First-principles data

formula, symmetry, system, functional, remark, result, measured
La4Sb3O4, Amm2, -, r2SCAN, -, volume per atom 23.6 Å3/atom, -
RuNi3Cu3Al, R3m, -, PBEsol, -, heat of formation 0.00 eV/atom, -
Ti4RuRh3, P4/mmm, -, r2SCAN, -, plasma energy ħω_p 5.01 eV; root-mean-square Fermi velocity 3.84 ×10⁵ m/s; ρ0 × λ 7.89 ×10⁻¹⁶ Ω m²; lowest free-carrier plasma energy 3.94 eV; plasma frequency along the direction where it is highest 5.47 eV; product of bulk resistivity and mean free path (ρ0λ) along the optimal axis 6.57 ×10⁻¹⁶ Ω m², -
ScRbFr2I6, Fm-3m, -, r²SCAN+rVV10, -, main component Vzz of the EFG tensor at Fr 0.00 ×10²¹ V/m²; main component Vzz of the EFG tensor at Rb 0.00 ×10²¹ V/m²; main component Vzz of the EFG tensor at Sc 0.00 ×10²¹ V/m²; main component Vzz of the EFG tensor at I 16.5 ×10²¹ V/m²; EFG asymmetry parameter η at the I site 0.00; abs(CQ) for I 274 MHz, -
KCuUTe3, Cmcm, -, r²SCAN+rVV10, -, heat of formation -0.94 eV/atom, -
AgScP2Se6, P-31c, Sb on Se's site, r²SCAN+rVV10 with HSE06 band edges, further charges may be stable, "zero-phonon line for electron capture in charge state 0 1.31 eV; Franck-Condon shift dFC for capture of an electron by a center of charge 0 0.31 eV; average phonon energy for electron capture in charge state 0 23 meV; classical barrier height Eb for radiationless electron capture at defect charge 0 0.82 eV; luminescence band maximum for radiative capture of an electron by the defect with charge 0 1.00 eV; PL FWHM (300 K, electron capture, initial charge 0) 0.31 eV", -
Ba4BiPO, I4mm, -, r²SCAN + spin-orbit coupling, "The undoped crystal's own electrons and holes change the coefficient by 10 μV/K or more up to 10¹⁸ per cm³ at 600 K and up to 10¹⁹ at 900 K, and the second set's often at heavier doping and lower temperature too. Those values hang on the gap, and on giving electrons and holes the same relaxation time. r2SCAN usually makes a gap too narrow. HSE06 gives these bands a gap of 0.69 eV", 300 K intrinsic carrier concentration 2.8e+14 cm^-3; 600 K intrinsic carrier concentration 1.3e+17 cm^-3; 900 K intrinsic carrier concentration 1.6e+18 cm^-3, -
NbRuSb(110) (F-43m) deposited on MnO2(110) (P4_2/mnm), -, -, r²SCAN+rVV10, -, W_sep 3.06 J/m²; minimum atom–atom distance between film and substrate 1.87 Å; interfacial dipole shift -2.96 eV, -
sulphur dioxide, Aea2, -, PBEsol+D3(BJ), -, volume per atom 16.9 Å3/atom, "volume 18.45 Å³/atom (143 K, diffraction)"
AlCoY2, P4/mmm, -, r2SCAN, -, ratio of absorption cross-section to particle volume for a small sphere suspended in water at wavelengths of 400 to 700 nm 12 μm²/μm³; ratio of absorption cross-section to particle volume for a small sphere suspended in water at wavelengths of 700 to 1350 nm 6.3 μm²/μm³, -
AlSr2SbS5, Cmc2_1, -, r2SCAN, -, density-of-states mass of conduction electrons 2.1 mₑ; effective density of states in the conduction band at 300 K 7.6e+19 cm^-3; spacing of the two lowest CBs 0.00 eV; mh* 0.94 mₑ; hole density-of-states effective mass 2.4 mₑ; effective density of states in the valence band at 300 K 9.3e+19 cm^-3, -
Cmce P(010) on F-43m GaAs(110), -, -, r²SCAN+rVV10 with HSE06 band edges, -, valence-band offset (film minus the substrate) 0.57 eV; conduction-band offset (film minus the substrate) -0.35 eV, -
MnCa5Br12, C2/m, -, r²SCAN+U+rVV10, -, CBM effective mass 2.70 mₑ, -
Al3CuNi2, P4/mmm, -, r2SCAN, -, ε′(633 nm) 6.7; ε″(633 nm) 19, -
Ca2NaIO6, P2_1/c, at T = 600 K, r2SCAN, -, lattice thermal conductivity (κl) along [100] 1.6 W/(m K); lattice thermal conductivity κl in the b direction 1.7 W/(m K); κL along c 1.4 W/(m K), -
digallium pentatelluride, I4/m, +1.2% [001]/[110] shear strain, r2SCAN, -, εs 21.6, -
Cd2MgSe3, Imm2, -, r²SCAN+rVV10, -, volume per atom 27.5 Å3/atom, -
VNb2Sr3O9, P-3m1, -, r²SCAN+U, -, ratio of bulk to shear moduli (K/G) 1.65; longitudinal sound velocity vL 7.20 km s⁻¹; shear-wave speed cs 4.17 km s⁻¹; average sound velocity 4.63 km s⁻¹; characteristic Debye temperature Θ 589 K; amorphous limit of the lattice thermal conductivity 1.6 W/(m K), -
CrMnIrGa, F-43m, -, r2SCAN, -, d(log moment)/d(log volume) 0.92; modulus of hydrostatic compression 166 GPa, -
SnHgCu2SSe3, Cm, "Ga_Sn defect, substituted fraction x = 1/4", LDA, doubtful: it includes the strain energy of another functional's geometry, substitution energy -0.67 eV, -
SnCaF6, Fm-3m, self-trapped electron polaron, r2SCAN, -, self-trapping energy EST 1.12 eV; energy level below the conduction band minimum 3.07 eV; distortion energy E_dist 1.95 eV, -
orthorhombic FeMnP, Pnma, -, r2SCAN, -, magnetic moment per atom 1.33 μB/atom, -
Al9Rh3Sc2, C2/c, -, r2SCAN, -, heat of formation -0.86 eV/atom, -
C12H12N2O2, P2_1/c, -, r²SCAN+rVV10, -, compression modulus 15 GPa, -
sodium orthosilicate, P-1, -, r2SCAN, -, stiffness matrix element C45 -0.2 GPa; stiffness matrix element C46 4.2 GPa; stiffness matrix element C56 -1.1 GPa, -
ZrCu2Te2S, C2/m, -, r2SCAN, -, compression modulus 48 GPa, -
ULa3Cs3S8, R-3m, -, r²SCAN+rVV10, -, average partial charge on cesium by Bader partitioning 0.81 e; average partial charge on lanthanum by Bader partitioning 1.93 e; average partial charge on uranium by Bader partitioning 2.14 e; average partial charge on sulfur by Bader partitioning -1.29 e, -
Fe4O3F5, P-1, -, r²SCAN+U, -, magnetic moment per atom 0.08 μB/atom, -
Sc2PdCu, P4/mmm, -, r²SCAN+SOC, -, heat of formation -0.61 eV/atom, -
CaSrSi, Pnma, start: r²SCAN, GW (G0W0 from r²SCAN), -, calculated band-gap energy 1.00 eV, -
AuV2Ti, P4_2/mmc, -, r2SCAN, -, abs(CQ) for V 1.25 MHz; highest nuclear quadrupole resonance frequency of vanadium 0.261 MHz, -
1T-ZrS2, P-3m1, -, Boltzmann equation in r²SCAN+D4, -, "off-diagonal share of the lattice thermal conductivity at 300 K from r2SCAN Boltzmann transport 0.88 %; average κL at 300 K (BTE, r2SCAN) 12.09 W/(m K); mode-averaged phonon linewidth normalized by frequency at 300 K in r2SCAN with van der Waals corrections 4.1 %; minimum principal component of κph(300 K) from the BTE at the r²SCAN level 2.57 W/(m K); r2SCAN+rVV10 anisotropy ratio (max/min) of the lattice thermal conductivity at 300 K 6.56", thermal conductivity 2.22 W/(m K)